Computed values

1. NaGaO2 in No. 166: PBEsol, harmonic lowest optical phonon at Γ (negative if imaginary) by PBEsol 169 cm⁻¹, highest phonon at Γ without the LO shift by PBEsol 554 cm⁻¹, lowest phonon among the waves that double the cell (negative if imaginary) by PBEsol 77 cm⁻¹, most imaginary phonon (negative, or 0 if there is none) by PBEsol 0 cm⁻¹, top of the phonon spectrum by PBEsol 605 cm⁻¹, mean phonon frequency by PBEsol 327 cm⁻¹
2. CsOH in No. 62: r2SCAN volume 20 Å³/atom
3. Ga3B2As4Sb in No. 160: PBE computed band gap 0.0 eV
4. WMoSe4 in P-6m2, -1.6% biaxial strain in the (0001) plane: GFN1-xTB (tight binding) hole mass (harmonic mean over directions) 0.785 m_e, energy relative to the unstrained cell 5.520 meV/atom, mean in-plane stress, positive in tension -2.963 GPa
5. NiSi3P4 in No. 121, +2% biaxial strain in the (001) plane: PET-MAD-S 1.6+D3(BJ) (machine-learned potential) volume 17 Å³/atom; vs experiment: unstrained NiSi3P4 (I-42m): volume = 17.22 Å³/atom (diffraction)
6. perovskite KMgF3 in Pm-3m: PET-OMAD-S (machine-learned potential) volume 13 Å³/atom; vs experiment: volume = 12.70 Å³/atom (diffraction)
7. theta-Al2Cu: AM05 computed band gap 0.0 eV; vs experiment: band gap = 0 eV (Al2Cu type, a metal, no gap)
8. L12 Pt3In in Pm-3m, -1% biaxial strain in the (001) plane: r2SCAN density of states within about 0.2 eV of the Fermi level 0.704 states/eV per atom, mean Fermi velocity 4.181 10⁵ m/s, Drude plasma energy (mean over directions) 5.019 eV, Drude plasma energy (in the basal plane) 5.092 eV, Drude plasma energy (along c) 4.870 eV, resistivity times mean free path, ρλ (mean over directions) 9.499 10⁻¹⁶ Ω m²